Calculated properties

Calculations on ZrTaB4 (zirconium tantalum boride) [P6/mmm] with r2SCAN meta-GGA yield a R(450 nm) of 44 %, a R(550 nm) of 55 %, a R(633 nm) of 59 % and a R(650 nm) of 61 %.
With r²SCAN+D4, we obtain for In2S3 [R-3c] (-0.5% biaxial strain in the (10-10) plane) a volume per atom of 22.0 A^3/atom. As measured, unstrained In2S3 (R-3c) has a volume of 21.83 Å³/atom (diffraction).
Calculations on LaPd5 on top of gallium nitride (10-10) with r2SCAN meta-GGA yield an areal energy density of the interface of 0.73 J/m^2.
Calculations on phosphorus substituting for sulfur in SnS2 (tin sulfide) [Fd-3m] with r²SCAN with HSE06 band edges (remark: further charges may be stable) yield a no. of unpaired e⁻ (charge +3) of 0.00, a no. of unpaired e⁻ (charge 0) of 1 and a no. of unpaired e⁻ (charge -1) of 0.00.